Computed values

Ba3In2O6 in R-3c; HSE06; computed minimum direct band gap: 4.27 eV; computed band gap with SOC: 3.98 eV; vs observed: Ba3In2O6 (tetragonal, I4/mmm): band gap 2.8 eV (powder)
paramontroseite VO2 in Pnma, +2% uniaxial strain along [001], other dimensions held; PBEsol+DMFT; largest screened d-shell local moment in the paramagnetic phase: 0.717 μ_B; max. d-shell μ_inst: 1.587 μ_B; QP mass enhancement: 2.159